Computed values

Crystal, Symmetry, System, Theory, Remark, Result, expt.
tetragonal In₂AsP, P4̄m2, "As monovacancy, growth conditions giving the lowest defect formation energy", r2SCAN+rVV10 with HSE06 band edges, further charges may be stable, defect formation enthalpy with the Fermi energy at midgap 1.73 eV, -
MgAg5Ga, P4/mmm, -, r2SCAN meta-GGA, -, ε′(633 nm) -21; Im(ε) at 633 nm 8.2, -
film of cubic Ta(110) on cubic YPtSb(110), -, -, r2SCAN+rVV10, -, shortest nearest-neighbour distance across the interface 2.66 Å; dipole-induced potential shift at the interface 1.42 eV, -
clinopyroxene CoGeO₃, -, -, r2SCAN+U, -, largest on-site spin moment (sphere-integrated) 2.62 μ_B, "ordered moment = 2.86 μB (single crystal, for Co, 3 K, single-crystal neutron diffraction)"
orthorhombic Zr₄CN, Cmmm, -1% equibiaxial strain in (010), r2SCAN meta-GGA, -, minimum optical phonon frequency ω_min at the Γ point (imaginary modes negative) 65.55 cm-1, -
rhombohedral Ca₂PbSnTe₄, R3̄m, -, r2SCAN+rVV10, -, volume 32.8 Å3/atom, -
tetragonal Eu₄As₂O, I4/mmm, -, r2SCAN+rVV10, -, bulk modulus 59 GPa, -
tetragonal Cd₂BiI, I4̄2d, -, r2SCAN+rVV10 shifted to the HSE06 gap, -, RI (long-wavelength limit) 3.10; electronic contribution to the dielectric constant 9.63; RI at 589 nm 3.73; double refraction at long wavelengths 0.251; refractive-index anisotropy at 589 nm 0.720; optical absorption edge at 1 μm⁻¹ (direct transitions only) 0.65 eV, -
triclinic Tl₂SiS₃, P1̄, -, r2SCAN+rVV10, -, avg. on-site spring constant k of Tl 28 N/m; avg. on-site spring constant k of Si 301 N/m; avg. on-site spring constant k of S 134 N/m, -
Au4In3Sn, Pmm2, -, r2SCAN meta-GGA, -, density of states at the Fermi level 0.30 per eV per atom, -
monoclinic C₁₀H₁₀Cl₂CoN₂O₂, C2/c, -, r2SCAN+rVV10, -, principal component of the electric field gradient at the chlorine site 8.61 ×10²¹ V/m²; Cl quadrupolar asymmetry parameter ηQ 0.11; absolute value of the nuclear quadrupole coupling constant of chlorine 17.0 MHz; max. NQR freq. (Cl) 8.52 MHz, -
tetragonal Ba₄AmO₅, I4, -, r2SCAN meta-GGA, -, ρ × λ (worst axis) 752 ×10⁻¹⁶ Ω m², -
CuAu2Zn3, Cmmm, -, r2SCAN meta-GGA, -, "unscreened Drude plasma frequency ħω_p 8.70 eV; minimum principal-axis bare plasma energy ħω_p,min 8.59 eV; localized surface plasmon resonance quality factor −ε1/ε2 at 633 nm 1.3; solar absorptance αs (opaque) 19 %; daylight transmittance of a 10 nm film 31 %; hyperbolic bandwidth 0.00 eV", -
rhombohedral Na₃Ir(NO₂)₆, R3̄m, -, r2SCAN meta-GGA, -, principal component of the electric field gradient at the nitrogen site -6.54 ×10²¹ V/m²; absolute value of the nuclear quadrupole coupling constant of nitrogen 3.23 MHz; max. NQR freq. (N) 2.59 MHz, -
monoclinic Fr₂Cd₂S₃, C2/m, -, r2SCAN+rVV10, -, effective hole mass parallel to b 0.66 m₀; hole effective mass at 15 degrees from the direction perpendicular to the ab plane 4.2 m₀, -
monoclinic EuMnOTe₂, C2/m, 151Eu Mössbauer resonance, r2SCAN meta-GGA, -, Eu isomer shift δ (vs. EuF₃) -7.5 mm/s, -
cubic BN, F4̄3m, H–Si complex (Hᵢ–Si_{B}), r2SCAN meta-GGA, -, (+2/0) defect level above the top of the valence band 1.89 eV, -
RbAuF4, I4/mcm, -, r2SCAN meta-GGA, -, first-neighbor distance r(Au–F) 1.93 Å; first-neighbor distance r(Rb–F) 2.84 Å, -
orthorhombic RhGaGe₂, Cmcm, -, r2SCAN meta-GGA, -, C44 67.3 GPa; C55 56.7 GPa; C66 44.7 GPa, -
cubic MgIrPdAl, F4̄3m, -, r2SCAN meta-GGA, -, modulus of rigidity (G) 54.8 GPa; elastic modulus 149 GPa; Poisson's ratio 0.35; mass density 10.2 g cm⁻³; B 171 GPa; universal anisotropic index 3.3, -
rhombohedral CaGeF₆, R3̄, -, HSE06 hybrid DFT, -, calculated Eg^dir 9.01 eV; calculated band gap with SOC 8.95 eV, -
trigonal AlTaN₂, P3m1, -, r2SCAN meta-GGA, -, bulk modulus 266 GPa, -
cubic Mg₆NiO₈, Fm3̄m, temp. 600 K, r2SCAN+U, -, 100 × F_cubic/F_harmonic at classical thermal displacements 19; percentage of the inverse lifetime of heat-carrying phonons due to four-phonon collisions 9; percentage contribution of tunneling to thermal conductivity 11, -
tetragonal Zr₂AuCu, P4/mmm, -, PET-OMat-S (machine-learned potential), doubtful: it relaxed to a cell whose proportions differ from the given one's by over 8%; without LO-TO splitting, maximum zone-center phonon frequency (no LO-TO splitting) 178 cm-1, -